Computed values

| crystal | space group | system | theory | remark | result | measured |
|---|---|---|---|---|---|---|
| SnSSe | P3m1, No. 156 | - | HSE03 | - | calculated smallest valence-to-conduction band gap at the same k-point 1.419 eV | - |
| Na-doped (10^18.4 cm⁻³) SnS alloyed with 25% SnSe and grown at 300 °C with an anion share of 1 | - | - | VASP (PBEsol with hybrid band edges) | - | base-10 logarithm of the hole concentration per cm³ 18.48; solute supersaturation Δμ -0.288 eV | - |
| Ga2AlP3 | I-4m2 | - | r2SCAN+D3(BJ) | - | formation enthalpy -0.59 eV atom⁻¹ | - |
| Sc2MnCo3 | R-3m | - | r2SCAN | - | mass density 6.18 g/cm^3; cohesive energy per atom 4.52 eV atom⁻¹; total DOS at the Fermi energy 0.68 per eV per atom | - |
| silicon carbide | P3m1, No. 156 | uniaxially strained by +1% along [1-100] | PET-OMAD-S (machine-learned potential) | - | energy relative to the unstrained structure 1.486 meV per atom; uniaxial stress σ (positive in tension) 4.294 GPa | - |
| tetragonal tungsten disilicide | - | - | r2SCAN+D3(BJ) | - | V/N 13.2 Å3/atom | volume 13.48 Å³/atom (diffraction) |
| GeBiSbTe4 | - | ultrathin sheet | LAK | doubtful: it includes the strain energy of another functional's geometry | formation enthalpy -0.02 eV atom⁻¹ | - |
| BiSbI4Cl2 | C2/m, No. 12 | - | HSE06 | - | calculated bandgap 1.99 eV | - |